Task: estimate the r2SCAN result for La₃Ag₄Ga₄ (space group Immm).
Answer: volume-normalized absorption cross section of a small nanosphere in water (400–700 nm) 25 μm²/μm³ and volume-normalized absorption cross section of a small nanosphere in water (700–1350 nm) 7.4 μm²/μm³

Task: estimate the r2SCAN+rVV10 result for KZnInP₂ (space group C2/m).
Answer: theoretical band gap 1.15 eV

Task: estimate the r2SCAN result for Cu₉O₂(PO₄)₄(OH)₂ (space group P1̄).
Answer: elastic constant C45 2.2 GPa, elastic constant C46 -3.5 GPa and elastic constant C56 -18.7 GPa

Task: estimate the r2SCAN+rVV10 with HSE06 band edges result for orthorhombic HfSi(110) on rhombohedral BiAlO₃(112̄0) (remark: this method failed a lab check: a barrier's change between two metals on one substrate).
Answer: barrier height Φ_Bn 0.625 eV and barrier height Φ_Bp 3.06 eV

Q: What does r2SCAN give for CaGeSeO6 (space group P312) (at 600 K)?
A: The cubic-to-harmonic force ratio in percent at classical thermal displacements is 16, the percentage of the inverse lifetime of heat-carrying phonons due to four-phonon collisions is 6 and the percentage contribution of tunneling to thermal conductivity is 6.

Task: estimate the r2SCAN result for TaNbCrMn (space group P4mm).
Answer: Curie point temperature 356 K, mean-field critical temperature 466 K and paramagnetic Curie temperature θ_p 446 K

Q: What does PET-OMat-S (machine-learned potential) give for hcp Co (uniaxially strained by +2% along [11̄00])?
A: The lowest zone-center optical phonon frequency (negative if imaginary) is 149.7 1/cm.

Task: estimate the r2SCAN + spin-orbit coupling result for Cs₂C₂O₄ (space group P2₁/c).
Answer: VB spin splitting 0.00 meV, valence-band spin-splitting coefficient α 0.00 eV Å, conduction band spin-splitting energy 0.00 meV and linear spin-splitting coefficient of the conduction band 0.00 eV Å

Q: What does r2SCAN give for B20 FeGe (space group P2₁3)?
A: The wavenumber shift per unit pressure of the highest-lying mode is 4.9 cm-1/GPa, the Grüneisen constant of the highest-frequency vibration is 1.84, the minimum mode Grüneisen parameter for frequencies at or above 50 cm-1 is 1.56 and the volumetric elastic modulus is 106 GPa.
In experiments on FeGe (P213), the bulk modulus is 135 GPa (cubic B20, 230 K, high-pressure synchrotron powder diffraction).

Task: estimate the r2SCAN+rVV10 result for K₂Ce₂NpS₆ (space group C2/m).
Answer: elastic constant C44 16.0 GPa, elastic constant C55 16.5 GPa, elastic constant C66 28.7 GPa, elastic constant C15 -6.4 GPa, elastic constant C25 5.1 GPa and elastic constant C35 -1.2 GPa

Task: estimate the r2SCAN + spin-orbit coupling result for n-type carriers in LiAgV₂O₄F₄ (space group P2/c) (remark: The electrons are so heavy that they may hop rather than move in bands, which the calculation assumes).
Answer: thermopower S with 1e+18 carriers/cm³ at 600 K -857 μV/K, thermopower S with 1e+19 carriers/cm³ at 600 K -658 μV/K, thermopower S with 1e+20 carriers/cm³ at 600 K -460 μV/K and thermopower S with 1e+21 carriers/cm³ at 600 K -258 μV/K

Q: What does r2SCAN+rVV10 give for a film of β-SiB₃(010) on tetragonal CuGaS₂(103), fit 2?
A: The work of separation W_sep is 1.80 J/m2, the minimum interfacial distance is 1.92 Å and the interfacial dipole is -0.0965 eV.

Task: estimate the PET-OMat-S (machine-learned potential) result for CdSnSTe (space group I-4m2).
Answer: lowest zone-center optical phonon frequency (negative if imaginary) -95.29 1/cm

Task: estimate the r2SCAN result for ZnTiWO6 (space group P-31c).
Answer: E_coh (SOC) 5.86 eV atom⁻¹

Task: estimate the rVV10 result for a 2D sheet of V₂MoS₆ (space group C2/m) (1 layer thick).
Answer: cleaving energy 0.48 J/m2

Q: What does Boltzmann equation in r2SCAN, with Hf's mass set to 45 give for beta-HfMo₂O₈ (temperature: 300, mass of: Hf, mass: 45.0)?
A: The share of κ_lat due to interband phonon tunnelling at room temperature (r2SCAN, Boltzmann equation, mass substitution on one element) is 19.61 %, the four-phonon contribution to the total scattering rate of heat-carrying phonons at room temperature with one element's mass modified (BTE, r2SCAN) is 19.2 %, the phonon mean free path at 50% cumulative lattice thermal conductivity at room temperature (BTE, r2SCAN, one element's mass changed) is 9.5 nm, the κ_ph,a (300 K, r2SCAN BTE, modified mass for one atomic species) is 2.70 W m⁻¹ K⁻¹, the b-direction κ_ph at room temperature from the Peierls–Boltzmann equation at the r²SCAN level, with one element assigned a different atomic mass is 2.04 W m⁻¹ K⁻¹ and the c-axis lattice thermal conductivity at room temperature from the Boltzmann transport equation in r2SCAN with the atomic mass of one element altered is 2.75 W m⁻¹ K⁻¹.